Simulation summary

Crystal & Symmetry & Case & Theory & Remark & Calculated lowest direct band-gap energy E_dir [eV] & measured \\
\hline
Si2CO6 & C2 & uniaxial strain ε = +2.4% along [010] & PBE & - & 6.578 & - \\
WMoO4 & P-6m2 & - & rev-vdW-DF2 & - & 1.281 & - \\
GeSnO3 & Pm-3m & on the lattice of GeTiO3 & HSE06 & - & 3.497 & - \\
NaNCO & R3m & (0001) in-plane biaxial strain of +2% & HSE06@PBE & - & 6.102 & - \\
wurtzite BP & - & - & GW (G0W0@PBE) & - & 3.588 & BP (F-43m): smallest direct gap 4.25 eV (film, photo- and electroreflectance) \\
YSeH & P-6m2 & uniaxial strain ε = +0.8% along [11-20] & PBE0@PBE & - & 3.392 & - \\
Hg2STe & P3m1 & +2% biaxial strain in the (0001) plane, other dimensions held & r²SCANh & doubtful: the k-mesh, or the interpolation on it, may be too coarse & 0.269 & - \\
zinc-blende CdTe & F-43m & at 2 GPa & PBEsol0 & - & 2.178 & CdTe (zincblende, F-43m) at ambient pressure: band gap 1.49 eV (298 K, direct) \\
HgZnS2 & R3m & - & GLLB-SC & - & 1.307 & - \\
ScAlN2 & P-4m2 & - & HSE03 & - & 3.999 & - \\
pyrite FeS2 & Pa-3 & - & GW (G0W0@PBE) & doubtful: the gap is so narrow that the bands may be crossed or inverted & 0.173 & - \\
Pb2SnTiO6 & I4mm & - & HSE06 & - & 3.306 & - \\
niningerite (MgS) & - & - & GW (G0W0@PBE) & - & 5.244 & - \\
Pb2ZrTiO6 & R3m & - & WC & - & 2.620 & - \\
Pb2AlNbO6 & P4/mmm & - & PBE0@PBE & - & 3.004 & - \\
Ru2GeSi & P2_1 & - & LDA & doubtful: the gap is so narrow that the bands may be crossed or inverted & 0.259 & RuSi0.5Ge0.5 (alloy, P213): band gap 0.2 eV (electrical transport) \\